- Ta3Nb2W4 (space group C2/m): r2SCAN CIELAB lightness 79, a* coordinate in CIELAB color space 1, yellowness (b*) 3, CIELAB chroma C* 3
- Ru3AlGe2 (space group Cmmm): r2SCAN unscreened intraband plasma energy 5.97 eV, minimum unscreened plasma energy over polarizations 5.23 eV, energy of the lowest plasmon mode 22.69 eV, α_s (opaque sample) 45 %, visible light transmission (VLT) through a 10 nm film 32 %, energy width ΔE of the hyperbolic window 0.00 eV
- CaZnAsF (space group P4/nmm): r2SCAN electron band mass 0.27 m_0
- CdGeN2 (space group Pna21): DD-r²SCANH with spin-orbit coupling calculated E_g 2.6 eV
- C12H8Cl2CoN4S2 (space group P-1): r²SCAN+rVV10 magnetisation μ_0M 0.032 T
- C18H14N2O (space group C2/c): r²SCAN+rVV10 C–H nearest-neighbor distance 1.08 Å, C–N nearest-neighbor distance 1.29 Å, C–O nearest-neighbor distance 1.36 Å
- BiInTe (space group Pnma), temp. 300 K: r²SCAN+rVV10 median speed of heat-carrying phonons along the highest-κ direction 0.95 km s⁻¹, median relaxation time of heat-carrying phonons along the highest-κ direction 37 ps
- AcInSe3 (space group C2/m): r²SCAN+rVV10 V_zz(In) 10.1 ×10²¹ V/m², EFG asymmetry parameter η at the In site 0.90, unsigned quadrupole coupling constant (QCC) of In 188 MHz, highest nuclear quadrupole resonance frequency of indium 29.1 MHz, V_zz(Ac) 16.0 ×10²¹ V/m², EFG asymmetry parameter η at the Ac site 0.58
- L12 FePd3: r2SCAN a 3.860 Å, ρ_calc 10.83 g/cm3, average nearest-neighbor distance 2.729 Å, minimum first-shell coordination distance d_min of Pd 2.729 Å, maximum first-shell bond length around palladium 2.729 Å [experimental value: a = 3.854 Å (ordered AuCu3 type, 296 K, X-ray powder diffraction)]
- Rb2CN2 (space group C2/m): r²SCAN shifted to the HSE06 gap E_onset (direct absorption, α = 1/μm) 4.76 eV, calculated onset–gap separation (E_onset − E_gap) 0.59 eV, E_onset (direct absorption, α = 10/μm) 5.35 eV, direct absorption coefficient at 589 nm 0.00 per μm, ideal PCE at 0.5 μm absorber thickness (direct transitions only) 0.0 %
- orthorhombic Y2W3O12 (space group Pbcn), oxygen-site vacancy, 8d (0.24, 0.18, 0.48), at the defect's most favourable chemical potentials: r²SCAN with HSE06 band edges formation energy (charge +2, Fermi level at VBM) -4.10 eV, formation energy (charge +1, Fermi level at VBM) -0.38 eV, formation energy (charge 0, Fermi level at VBM) 3.08 eV, formation energy (charge -1, Fermi level at VBM) 8.96 eV
- ZnBr2·2H2O (space group Immm): HSE06 calculated E_g 5.0 eV